DFT results

When Rb2SnAs2 (space group #72) is calculated with r2SCAN+rVV10, the bulk modulus B is 21 GPa.
We ran DFT (PBEsol) on AlBN2 (space group R3m) (+1.6% biaxial strain in the (0001) plane) and found that its bulk modulus B is 228 GPa.
We ran PET-MAD-S 1.6 (machine-learned potential) on NbTiN2 (space group #160) and found that its bulk modulus B is 211 GPa.
When Nd2N3 (space group #220) is calculated with r2SCAN+rVV10, the bulk modulus B is 153 GPa.
We ran DFT (PBEsol) on CdAg (space group Pm-3m) and found that its bulk modulus B is 100 GPa.
We ran DFT (PBEsol) on ScTi3Ru4 (space group Im-3m) and found that its bulk modulus B is 215 GPa.
We ran DFT (PBE) on CaGdMg2 (space group #225) and found that its bulk modulus B is 31 GPa.
We ran r2SCAN meta-GGA on NbNiSn (space group P63/mmc) (no spin) and found that its bulk modulus B is 161 GPa.
When L12 scandium trialuminide (space group #221) is calculated with DFT (PBEsol), the bulk modulus B is 92 GPa. When it is measured, the bulk modulus is 99 GPa (L1_2, 298 K).
When germanium(IV) oxide (space group #164) is calculated with r2SCAN+rVV10, the bulk modulus B is 84 GPa. Experimentally, GeO2 (P42/mnm) has a bulk modulus of 247 GPa (powder, diamond-anvil X-ray diffraction).
We ran PET-OMAD-S (machine-learned potential) on fergusonite yttrium orthoniobate (space group #15) and found that its bulk modulus B is 150 GPa.
We ran DFT (PBEsol) on AlB2N2P (space group #119) and found that its bulk modulus B is 217 GPa.
When A15 Nb3Te is calculated with r2SCAN meta-GGA, the bulk modulus B is 176 GPa.
When HfTa3Al2C2 (space group #156) is calculated with r2SCAN meta-GGA, the bulk modulus B is 192 GPa.
When HfRuN (space group #156) is calculated with MACE-MPA-0 (machine-learned potential), the bulk modulus B is 143 GPa.
When ordered In0.5Al0.5P (space group #156) is calculated with DFT (PBEsol), the bulk modulus B is 76 GPa.
When ordered Cs0.75Na0.25I (space group #221) is calculated with DFT (PBEsol), the bulk modulus B is 11 GPa.
We ran DFT (PBEsol) on fcc metallic silver and found that its bulk modulus B is 119 GPa. Experiment gives Ag (Fm-3m) a bulk modulus of 105 GPa.
We ran r2SCAN meta-GGA on orthorhombic BaF2 (space group Pnma) and found that its bulk modulus B is 61 GPa. In experiments on BaF2 (Pnma), the bulk modulus is 79 GPa (PbCl2 type).
We ran DFT (PBEsol) on ZB gallium monoarsenide and found that its bulk modulus B is 69 GPa. When it is measured, the bulk modulus is 75 GPa (cubic).
We ran r2SCAN+rVV10 on Ca2Eu2Bi2O (space group I4/mmm) and found that its bulk modulus B is 49 GPa.
When Cs2HI (space group P4/mbm) is calculated with PET-MAD-S 1.6+D3(BJ) (machine-learned potential), the bulk modulus B is 11 GPa.
We ran DFT-LDA on NiCu2Hg (space group #123) and found that its bulk modulus B is 176 GPa.
When HfTi3N2 (space group Amm2) is calculated with DFT (PBEsol), the bulk modulus B is 213 GPa.
When TaWTiRu (space group #216) is calculated with MACE-MPA-0 (machine-learned potential), the bulk modulus B is 271 GPa.
When TiMoCo6 (space group P-6m2) is calculated with r2SCAN meta-GGA, the bulk modulus B is 266 GPa.
When CdHgSeTe (space group #156) is calculated with Stillinger-Weber (force field), the bulk modulus B is 47 GPa.
We ran PET-OMAD-S (machine-learned potential) on WGeC2 (space group #156) and found that its bulk modulus B is 201 GPa.
When LiTbW2O8 (space group #1) is calculated with r2SCAN meta-GGA, the bulk modulus B is 95 GPa.
When tetragonal diplatinum silicide is calculated with r2SCAN meta-GGA, the bulk modulus B is 228 GPa.
We ran DFT (PBEsol) on NiCu2Al (space group #216) and found that its bulk modulus B is 172 GPa.
When HfAu2Al (space group #225) is calculated with PET-OMAD-S (machine-learned potential), the bulk modulus B is 145 GPa.